Compound & Space group & Case & Theory & Result & measured \\
\hline
YBiO₃ & No. 62 & free holes & r2SCAN with spin–orbit coupling & maximum power factor divided by relaxation time at 300 K 5.1 ×10¹⁰ W/(m K² s); maximum power factor divided by relaxation time at 600 K 14 ×10¹⁰ W/(m K² s); maximum power factor divided by relaxation time at 900 K 22 ×10¹⁰ W/(m K² s) & - \\
Ca₂SiSe₄ & No. 40 & - & r²SCAN & direction-averaged optical dielectric constant 5.429; static refractive index n(0) averaged over directions 2.330 & - \\
Bi2Te3 & R-3m & (0001) surface & r2SCAN+D3 & E_vac − E_VBM (semilocal DFT) 5.16 eV; CBM depth below vacuum (semi-local functional) 4.44 eV & Bi2Te3 (R-3m): surface ionisation energy 5.3 eV (photoemission threshold), surface electron affinity 5.2 eV \\
Pb₂(VO)₃(SeO₃)₅ & No. 62 & - & r2SCAN+D3 & atomic volume 14 Å³ per atom & volume 14.74 Å³/atom (293 K, diffraction) \\
LiYbNb₂O₆F & No. 119 & - & r²SCAN & volume-normalised absorption cross-section of a small spherical particle in water over 400–700 nm 1.5 μm²/μm³; volume-normalised absorption cross-section of a small spherical particle in water over 700–1350 nm 3.9 μm²/μm³ & - \\
Pb₃WN₄ & No. 217 & - & HSE & computed smallest direct band-gap energy Eg,dir 1.90 eV; calculated density 10.29 g/cc; energy relative to competing phases 595 meV per atom & - \\
Sr₃GeO & No. 74 & free holes & HSE06 with spin–orbit coupling & maximum power factor divided by relaxation time at 300 K 5.2 ×10¹⁰ W/(m K² s); maximum power factor divided by relaxation time at 600 K 17 ×10¹⁰ W/(m K² s); maximum power factor divided by relaxation time at 900 K 31 ×10¹⁰ W/(m K² s) & - \\
Bi₃O₄F & No. 12 & - & r2SCAN+rVV10 & ΔEf -1.5 eV per atom & - \\